Calculated properties

## rhombohedral ordered Mg0.5Zn0.5Se0.5S0.5 (R3m), H interstitial, in the growth that favours it most
r2SCAN with HSE06 band edges results
defect formation energy at the valence band maximum (q = +1): 0.50 eV
defect formation energy at the valence band maximum (q = -1): 3.80 eV

## tetragonal SrVP (P4/nmm)
r2SCAN+rVV10 results
shear modulus: 22.7 GPa
tensile modulus: 57.2 GPa
Poisson ratio: 0.26
ρ_calc: 3.95 g/cm3
K: 38.4 GPa
universal anisotropy: 2.1

## Heusler-type trimanganese silicide
rev-vdW-DF2 results
remark: doubtful
density of states within about 0.4 eV of the Fermi energy: 0.984 states/eV per atom
spin polarization around the Fermi energy: 64.15 %
largest atomic spin magnetic moment: 2.178 Bohr magnetons
experiment: ordered moment 1.72 μB (single crystal, for Mn, single-crystal neutron diffraction)

## monoclinic RbPuI4 (C2/m)
r2SCAN+rVV10 results
hole effective mass along the b axis: 9.1 m_e
hole effective mass at 16° from [101]: 40 m_e

## tetragonal ordered Na0.5Li0.5Mg2GaTe4 (P-42m)
r2SCAN+rVV10 results
ρ_calc: 4.09 g/cm3
formation energy with respect to competing phases: 26 meV per atom
cohesive energy per atom: 3.10 eV per atom

## alpha-copper indium diselenide, -1.6% uniaxial strain along [110]
PET-MAD-S 1.6 (machine-learned potential) results
isotropic average of the lattice thermal conductivity tensor at 300 K: 6.066 W/m-K
basal-plane (⊥ c) lattice thermal conductivity at T = 300 K: 5.927 W/m-K
phonon thermal conductivity along the c-axis at 300 K: 6.344 W/m-K
average lattice thermal conductivity of the isotopically pure crystal at 300 K: 6.101 W/m-K
experiment: unstrained CuInSe2 (I-42d): thermal conductivity 3.7 W/(m K) (298 K); unstrained CuInSe2 (chalcopyrite, I-42d): thermal conductivity 3.7 W/(m K) (300 K)

## orthorhombic BiAl2O5 (Pnnm)
r2SCAN+rVV10 results
average volume per atom: 10.6 A^3/atom

## antifluorite magnesium stannide (Fm-3m)
r²SCAN results
remark: may be too low, without LO-TO splitting
highest phonon frequency ω_max: 297 cm⁻¹

## Pm(SeO3)Cl (Pnma)
r²SCAN results
effective electron mass in the b direction: 1.6 m_e
c-axis electron effective mass: 6.3 m_e
electron effective mass along [100]: 12 m_e

## double perovskite strontium nickel molybdate (I4/m)
r2SCAN+U results
average volume per atom: 12.2 A^3/atom
experiment: volume 12.16 Å³/atom (diffraction)

## rhombohedral TmCd2SbO6 (R3), 121Sb Mössbauer spectrum
r²SCAN results
isomer shift at Sb nuclei (InSb standard): 8.22 mm/s
e²qQ for Sb: -0.10 mm/s
zz component of the Sb electric-field-gradient tensor in its principal axis system: 0.23 ×10²¹ V/m²
η_Q(Sb): 0.00

## AuTe2S (P-1)
r2SCAN+rVV10 results
ρλ product along the least favorable axis: 68.9 ×10⁻¹⁶ Ω m²

## monoclinic Ca2W3O8 (Cm), (22-3) surface plane, top layer W2O4 (out of Ca2W3O8), then Ca2W3O8, from the bulk band edges
HSE results
surface IP: 5.42 eV

## tetragonal La4IrAg3 (P4/mmm)
r²SCAN results
DOS at the Fermi level (SOC included): 0.84 per eV per atom

## Rb2Sc2SnS6 (C2/m)
r2SCAN+rVV10 shifted to the HSE06 gap results
n_∞: 2.29
high-frequency dielectric constant: 5.26
index of refraction at 589 nm: 2.48
static electronic birefringence: 0.200
589 nm birefringence: 0.323
absorption threshold for vertical transitions at α = 1 μm⁻¹: 2.67 eV

## monoclinic BaSiS3 (C2/m)
GGA-PBEsol results
heat of formation: -1.39 eV per atom

## cubic SiAs4Se8 (F-43m)
r2SCAN+rVV10 with HSE06 band edges results
p-type Fermi-level pinning energy relative to the valence band maximum: -0.14 eV
E_C − E_F at the n-type dopability limit: 0.39 eV

## tetragonal Ni3PtAl4 (P4/mmm)
r²SCAN results
wavelength of the dip in reflectivity: 600 nm
reflectance at the local minimum of the reflection spectrum: 34 %

## CrNi5Ir6 (C2/m)
r²SCAN results
magnitude of the Cr spin magnetic moment with spin-orbit coupling: 1.95 Bohr magnetons
magnitude of the Ir spin magnetic moment with spin-orbit coupling: 0.18 Bohr magnetons
total spin moment (SOC included): 0.23 μB per formula unit

## monoclinic CaAlTaO5 (C2/c), La incorporated on the Ca sublattice
r2SCAN with HSE06 band edges results
remark: further charges may be stable
(+/0) thermodynamic transition level above the valence band edge: 4.80 eV
(+/0) thermodynamic transition level below the conduction band edge: 0.74 eV

## BaPtGe2 (Cmcm)
r²SCAN results
width of the photon-energy range with hyperbolic dispersion: 0.00 eV
mean imaginary dielectric constant ε₂ due to interband transitions at wavelengths of 800 to 2500 nm: 23

## tetragonal Y5Al3 (I4/mcm)
r²SCAN results
real part of the dielectric function at 633 nm: -2.8
imaginary part of the dielectric function at 633 nm: 17

## tetragonal YHf2Rh3 (P4/mmm), neutral Rh on the Hf site, 24-atom cell, from the pure elements
r2SCAN+SOC results
remark: doubtful: it includes the strain energy of another functional's geometry
E_f: 1.80 eV

## Ag5Se2Cl (C2/m), +2.4% biaxial strain in the (001) plane
PET-OMat-S (machine-learned potential) results
average volume per atom: 22.4 A^3/atom